Calculated properties

## zincblende ZnS, temperature: 300
PBEsol results
phonon thermal conductivity κph in the best heat-conducting direction at 300 K (Boltzmann transport, PBEsol functional): 40.98 W/m-K
κl,avg (300 K, isotopically pure, BTE, PBEsol): 47.34 W/m-K
PBEsol-BTE ratio of four-phonon to total scattering for heat-transporting modes at T = 300 K: 26.3 %
thermal-conductivity-weighted median phonon mean free path Λ50 at 300 K (Boltzmann transport, PBEsol): 373.2 nm
lattice thermal conductivity along the a axis at 300 K from the Boltzmann transport equation with the PBEsol functional: 40.98 W/m-K
κph,b (300 K, PBEsol BTE): 40.98 W/m-K
measured: thermal conductivity = 27 W/(m K) (300 K)